Simulation summary

crystal; space group; system; theory; remark; result; lab value
yttrium oxycyanamide; P63/mmc; at 300 K; r²SCAN; -; "lattice thermal conductivity 9.0 W/m-K; phonon thermal conductivity of the isotopically pure crystal 9.0 W/m-K; lattice thermal conductivity of a polycrystal with 100 nm grains 6.8 W/m-K; lattice heat diffusivity 4.2 mm²/s; volumetric heat capacity at constant volume 2.15 MJ/(m³ K); heat-capacity-weighted mean anharmonic linewidth relative to frequency (%) 2.5"; -
NV8; P42/mnm; at 300 K; r²SCAN; "metallic, and in good metals electrons carry most of the heat; the lattice part leaves out scattering by electrons, so may be too high"; "phonon thermal conductivity along the a axis 30 W/m-K; lattice thermal conductivity along the b axis 30 W/m-K; lattice part of the thermal conductivity along c 66 W/m-K"; -
RbTe2Y; P63/mmc; at 300 K; r2SCAN+rVV10; -; "phonon thermal conductivity along the a axis 3.1 W/m-K; lattice thermal conductivity along the b axis 3.1 W/m-K; lattice part of the thermal conductivity along c 2.0 W/m-K"; -
ordered BaTe0.5Se2.5; Cm; at 300 K; r2SCAN+rVV10; -; "lattice thermal conductivity 0.83 W/m-K; phonon thermal conductivity of the isotopically pure crystal 0.84 W/m-K; lattice thermal conductivity of a polycrystal with 100 nm grains 0.66 W/m-K; lattice heat diffusivity 0.64 mm²/s; volumetric heat capacity at constant volume 1.31 MJ/(m³ K); heat-capacity-weighted mean anharmonic linewidth relative to frequency (%) 4.2"; -
As2K2Ni; Cmcm; at 300 K; r2SCAN+rVV10; -; "phonon thermal conductivity along the a axis 0.93 W/m-K; lattice thermal conductivity along the b axis 0.94 W/m-K; lattice part of the thermal conductivity along c 1.5 W/m-K"; -
GaSiPS; P3m1; at 600 K; r2SCAN+rVV10; -; "lattice thermal conductivity 18 W/m-K; phonon thermal conductivity of the isotopically pure crystal 18 W/m-K; lattice thermal conductivity of a polycrystal with 100 nm grains 10 W/m-K; lattice heat diffusivity 9.5 mm²/s; volumetric heat capacity at constant volume 1.87 MJ/(m³ K); heat-capacity-weighted mean anharmonic linewidth relative to frequency (%) 1.1"; -
O6PdTeZn; P-31c; at 600 K; r²SCAN; -; "phonon thermal conductivity along the a axis 5.2 W/m-K; lattice thermal conductivity along the b axis 5.2 W/m-K; lattice part of the thermal conductivity along c 2.8 W/m-K"; -
BaCoO5Sr2; I4/mcm; at 300 K; r2SCAN+U; -; "lattice thermal conductivity 2.1 W/m-K; phonon thermal conductivity of the isotopically pure crystal 2.1 W/m-K; lattice thermal conductivity of a polycrystal with 100 nm grains 1.8 W/m-K; lattice heat diffusivity 0.90 mm²/s; volumetric heat capacity at constant volume 2.29 MJ/(m³ K); heat-capacity-weighted mean anharmonic linewidth relative to frequency (%) 3.3"; -
LaGaOS2; Pbcm; at 600 K; r²SCAN; -; "lattice thermal conductivity 1.4 W/m-K; phonon thermal conductivity of the isotopically pure crystal 1.4 W/m-K; lattice thermal conductivity of a polycrystal with 100 nm grains 1.3 W/m-K; lattice heat diffusivity 0.67 mm²/s; volumetric heat capacity at constant volume 2.14 MJ/(m³ K); heat-capacity-weighted mean anharmonic linewidth relative to frequency (%) 4.3"; -
Ag2ScInO4; P-3m1; at 300 K; r²SCAN; -; "lattice thermal conductivity 21 W/m-K; phonon thermal conductivity of the isotopically pure crystal 21 W/m-K; lattice thermal conductivity of a polycrystal with 100 nm grains 11 W/m-K; lattice heat diffusivity 8.8 mm²/s; volumetric heat capacity at constant volume 2.37 MJ/(m³ K); heat-capacity-weighted mean anharmonic linewidth relative to frequency (%) 3.0"; -
CLa2N2O4Si; P21/c; at 300 K; r²SCAN; -; "lattice thermal conductivity 1.4 W/m-K; phonon thermal conductivity of the isotopically pure crystal 1.4 W/m-K; lattice thermal conductivity of a polycrystal with 100 nm grains 1.3 W/m-K; lattice heat diffusivity 0.63 mm²/s; volumetric heat capacity at constant volume 2.16 MJ/(m³ K); heat-capacity-weighted mean anharmonic linewidth relative to frequency (%) 3.9"; -
In3PS3; Pmn21; at 600 K; r2SCAN+rVV10; -; "lattice thermal conductivity 1.3 W/m-K; phonon thermal conductivity of the isotopically pure crystal 1.3 W/m-K; lattice thermal conductivity of a polycrystal with 100 nm grains 1.1 W/m-K; lattice heat diffusivity 0.86 mm²/s; volumetric heat capacity at constant volume 1.54 MJ/(m³ K); heat-capacity-weighted mean anharmonic linewidth relative to frequency (%) 5.3"; -
BaCaFeF7; P2/c; at 300 K; r2SCAN+U; -; "lattice thermal conductivity 0.96 W/m-K; phonon thermal conductivity of the isotopically pure crystal 0.96 W/m-K; lattice thermal conductivity of a polycrystal with 100 nm grains 0.92 W/m-K; lattice heat diffusivity 0.38 mm²/s; volumetric heat capacity at constant volume 2.54 MJ/(m³ K); heat-capacity-weighted mean anharmonic linewidth relative to frequency (%) 6.6"; -
RbCaSb; P4/nmm; at 600 K; r2SCAN+rVV10; -; "phonon thermal conductivity along the a axis 0.92 W/m-K; lattice thermal conductivity along the b axis 0.92 W/m-K; lattice part of the thermal conductivity along c 0.52 W/m-K"; -
chalcopyrite silver gallium telluride; -; at 300 K; r2SCAN+rVV10; -; "phonon thermal conductivity along the a axis 1.6 W/m-K; lattice thermal conductivity along the b axis 1.6 W/m-K; lattice part of the thermal conductivity along c 1.5 W/m-K"; thermal conductivity 1.7 W/(m K) (polycrystal, 300 K), thermal conductivity 1 W/(m K) (chalcopyrite, 300 K)
AsFeP; P21/c; at 300 K; r²SCAN; -; "lattice thermal conductivity 32 W/m-K; phonon thermal conductivity of the isotopically pure crystal 33 W/m-K; lattice thermal conductivity of a polycrystal with 100 nm grains 17 W/m-K; lattice heat diffusivity 13 mm²/s; volumetric heat capacity at constant volume 2.57 MJ/(m³ K); heat-capacity-weighted mean anharmonic linewidth relative to frequency (%) 0.26"; -